Within evGW0, Ca2BeN2 [I4/mmm] is found to have a theoretical band gap of 2.41 eV.
Within HSE06@PBE, SrAgOF [P4/nmm] (under 4 GPa) is found to have a theoretical band gap of 1.66 eV.
Within r2SCAN+rVV10, NbSeCl [P-3m1] is found to have a theoretical band gap of 0.76 eV.
vysotskite (PdS) [P42/m] was studied in HSE06, where its theoretical band gap equals 0.85 eV. As measured, it has a band gap of 1.6 eV.
Within HSE06, PNH5Cl [Pmn2_1] is found to have a theoretical band gap of 5.50 eV.
Ca2ZnMoN4 [I-4] was studied in HSE06, where its theoretical band gap equals 3.46 eV.
SiS2 [P-4m2] was studied in r²SCAN, where its theoretical band gap equals 2.03 eV.
Ag2CuSO4 [I4/mmm] was studied in r2SCAN+D4, where its theoretical band gap equals 2.12 eV.
Zr4P3Te2 [R-3m] was studied in r2SCAN+rVV10, where its theoretical band gap equals 0.00 eV.
B1 strontium monotelluride ((110) plane strained biaxially by +2.4%) was studied in PBE0@PBE, where its theoretical band gap equals 3.04 eV. Experiment gives unstrained SrTe (Fm-3m) a smallest direct gap of 3.6 eV (optical spectroscopy).
Within PBE0, tetragonal rutile tin(IV) oxide ((001) plane strained biaxially by -3%) is found to have a theoretical band gap of 3.80 eV. Experimentally, unstrained SnO2 (P42/mnm) has a band gap of 3.3 eV (powder, diffuse-reflectance absorption edge).
osarsite (OsAsS) was studied in HSE06, where its theoretical band gap equals 1.97 eV. Experimentally, it has an optical gap of 1.3 eV (298 K, approximate value, diffuse reflectance).
Cs6PdAu4H18 [I-42m] was studied in r2SCAN+rVV10, where its theoretical band gap equals 2.86 eV.
Within HSE06, KNaThF6 [P-3] is found to have a theoretical band gap of 9.30 eV.
Within HSE06, KNaCuAs [Pmma] is found to have a theoretical band gap of 1.20 eV.
Within PBE0, Na3H6VO7 [R3] is found to have a theoretical band gap of 6.30 eV.
alpha-manganese(II) orthogermanate was studied in r2SCAN+U, where its theoretical band gap equals 1.88 eV.
Sr3Sb2O3 [P6_3mc] was studied in HSE06, where its theoretical band gap equals 2.25 eV.
AgCuAl2 [Pmm2] was studied in PBEsol, where its theoretical band gap equals 0.00 eV.
KLiTe [P4/nmm] was studied in r2SCAN+D3(BJ), where its theoretical band gap equals 3.22 eV.
Within HSE06, GeO2 (germanium(IV) oxide) [R3] is found to have a theoretical band gap of 5.79 eV. In the lab, GeO2 (rutile, P42/mnm) shows a band gap of 4.68 eV.
Within PBE0@PBE, alpha-aluminium trifluoride ((0001) plane strained biaxially by +3%) is found to have a theoretical band gap of 10.77 eV. As measured, unstrained AlF3 (R-3c) has a band gap of 11.0 eV (approximate value).
AlBNP [P3m1] was studied in SCAN, where its theoretical band gap equals 1.60 eV.
Li3N (trilithium nitride) [R3m] was studied in HSE06, where its theoretical band gap equals 2.82 eV. Experimentally, Li3N (hexagonal alpha-Li3N, P6/mmm) has a band gap of 2.18 eV (single crystal, optical measurement).
Hg2ScBr5 [C2/m] was studied in HSE06, where its theoretical band gap equals 2.94 eV.
Within PBE, Ga2AlN3 [I-4m2] (-1% biaxial strain in the (001) plane) is found to have a theoretical band gap of 2.58 eV. Measurements on Ga2AlN3 (alloy, P63mc) find a band gap of 4.09 eV (film, photoluminescence peak).
Within HSE06, xenotime-type scandium orthoarsenate is found to have a theoretical band gap of 6.03 eV.
Within HSE06, PbHgF3 [I4/mmm] is found to have a theoretical band gap of 3.51 eV.
Within r2SCAN+U, Co4O3(PO4)2 [P-1] is found to have a theoretical band gap of 1.96 eV.
CaMnF4 [Cmc2_1] was studied in PBE, where its theoretical band gap equals 2.41 eV.
Within RPBE+D3, B3 beryllium telluride (+2% uniaxial deformation along [111], cell otherwise fixed) is found to have a theoretical band gap of 2.99 eV. Experiment gives unstrained BeTe (F-43m) a band gap of 2.8 eV (indirect).
AgBeAlTe3 [P2_1] was studied in HSE06, where its theoretical band gap equals 2.53 eV.